Computed values

According to DFT (r2SCAN), AlN (F-43m) has a mean linear expansion coefficient α at 300 K of 2.938 ppm/°C, a Grüneisen γ(300 K) of 0.792, a constant-pressure heat capacity at 300 K of 29.72 J/(mol K) and a S(298.15 K) of 19.358 J/(mol K). Experiment gives AlN (P63mc) a linear thermal expansion coefficient of 2.56 10⁻⁶/K (295 K, compiled room-temperature measurements). Experiment gives AlN (hexagonal, P63mc) a standard entropy of 20 J/(mol K) (298.15 K). Experiment gives AlN (wurtzite, P63mc) a heat capacity of 30.6 J/(mol K) (300 K).
According to r2SCAN, harmonic, tetragonal Mn3Co3Ga2 intermetallic (P-4m2) has an upper-to-lower edge frequency ratio of the lowest phonon band gap (r2SCAN, 1 if no gap) of 1, a DFT-r2SCAN zero point energy of 38.5 meV/atom, a vibrational contribution to the entropy at 298 K using the r²SCAN functional of 219.2 J/(mol K) and a CV per unit volume at 298 K (r²SCAN, harmonic) of 3.13 MJ/(m³·K).
At the DFT (r2SCAN) level, rock-salt HfN (Fm-3m) shows a hull distance of 39 meV/atom, a cohesive energy (E_coh) of 7.45 eV per atom, a D(EF) of 0.30 per eV per atom, an unrenormalised electronic heat capacity coefficient of 1.40 mJ/(mol K²), a crystal density of 13.8 g cm⁻³ and a formation energy per atom including spin-orbit coupling of -1.873 eV per atom. When it is measured, the cohesive energy is 7.99 eV per atom (NaCl type), the Sommerfeld coefficient is 2.72 mJ/(mol K²) (nearly stoichiometric composition), the density is 13.6 g/cm³ (NaCl type) and the formation enthalpy is -1.914 eV/atom (NaCl type).
According to DFT (r2SCAN), cubic PdGaSn intermetallic (F-43m) has a hull distance of 48 meV/atom, a cohesive energy (E_coh) of 3.79 eV per atom, a D(EF) of 0.33 per eV per atom, an unrenormalised electronic heat capacity coefficient of 2.31 mJ/(mol K²), a crystal density of 8.19 g cm⁻³ and a formation energy per atom including spin-orbit coupling of -0.386 eV per atom.
According to PBEsol+DMFT, cubic YScCuNi intermetallic (F-43m) has a coefficient of the T-linear term in the electronic heat capacity of 8.384 mJ/(mol K²).
At the PBEsol+DMFT level, tetragonal Cu2SiSe4 (101) (I-42m) (14.2 Å thick) shows a coefficient of the T-linear term in the electronic heat capacity of 11.116 mJ/(mol K²).
According to DFT (r2SCAN), tetragonal SrMg2InGa intermetallic (I4mm) has a hull distance of 4 meV/atom, a cohesive energy (E_coh) of 2.47 eV per atom, a D(EF) of 0.46 per eV per atom, an unrenormalised electronic heat capacity coefficient of 5.40 mJ/(mol K²) and a crystal density of 4.09 g cm⁻³.
According to PET-MAD, harmonic, at constant volume, on a structure that the potential relaxed and DFT didn't, rhombohedral barium lanthanum oxide (BaLaO2) (R-3m) has a harmonic heat capacity at 298 K by a learned potential of 93.2 J/(mol K).